r²SCAN predicts that hexagonal intermetallic HfPtIn [No. 190] has an electronic DOS at the Fermi energy of 0.33 per eV per atom. EAM (force field) predicts that gamma-TiAl [P4/mmm] (remark: without LO-TO splitting) has a highest Γ-point phonon frequency of 288 cm^-1. r²SCAN gives tetragonal intermetallic Hf$_{5}$Zn$_{2}$Ga [No. 139] a D$_{calc}$ of 12.06 g cm⁻³, an average nearest-neighbor distance of 2.918 angstrom and a Ga–neighbour distance averaged over the 12 closest atoms of 3.038 angstrom. r²SCAN predicts that orthorhombic Na$_{3}$Sr$_{3}$Zn$_{3}$BiAs$_{2}$ [No. 44] has an As–neighbour distance averaged over the 8 closest atoms of 3.197 angstrom. HSE gives chalcostibite CuSbS2 [Pnma] (+1.2% uniaxial strain along [100]) a lowest ω$_{opt}$(Γ) (< 0 if imaginary) of 34.76 cm^-1. r²SCAN predicts that the (100) surface of pyrite-type manganese diselenide (Se-terminated, with Mn beneath, from the bulk band edges) has a valence band maximum below the vacuum level of 4.9 eV. r2SCAN+U predicts that monoclinic Ag$_{2}$Ni$_{2}$SbO$_{6}$ [No. 12] has a 5p-projected electron count per Sb site in the occupied bands of 1.0, a band center ε_5p − E$_{F}$ of occupied Sb states of -5.44 eV, a 2p-projected electron count per O site in the occupied bands of 5.1 and a band center ε_2p − E$_{F}$ of occupied O states of -3.58 eV. r2SCAN with HSE06 band edges gives a carbon substitutional on oxygen in moganite (silica) (8f site at (0.21, 0.43, 0.69), most favorable growth conditions for the defect) (remark: further charges may be stable) a defect formation energy at mid-gap of 4.01 eV. Measurements on CsSb2S4 (P-1) find a band gap of 2.05 eV (experimental gap quoted from McCarthy and Kanatzidis). TASK gives CsSb2S4 [P-1] a calculated energy band gap of 2.3 eV. r2SCAN+rVV10 gives LiTlSnSe2 [C2/m] an electron effective mass along the b axis of 0.20 m_e, an electron effective mass in a direction tilted 16 degrees from the c axis of 0.32 m_e and an effective mass of conduction electrons along a direction inclined 16° to the reciprocal lattice vector a* of 0.69 m_e. r2SCAN+rVV10 gives monoclinic PtSbSe$_{4}$ [No. 12] a plasma frequency ω$_{p}$ of 2.19 eV, a v$_{F}$,rms of 2.68 ×10⁵ m/s, a figure of merit ρ$_{0λ}$ of 29.2 ×10⁻¹⁶ Ω m², an ω$_{p}$,min of 1.93 eV, a maximum Drude plasma frequency of 2.31 eV and a ρλ product along the best axis of 26.2 ×10⁻¹⁶ Ω m². r2SCAN+rVV10 gives alpha-germanium selenide [No. 62] (+1% uniaxial deformation along [010], cell otherwise fixed) an E$_{strain}$ of 0.647 meV/atom and a uniaxial stress (+ tensile, − compressive) of 0.884 GPa.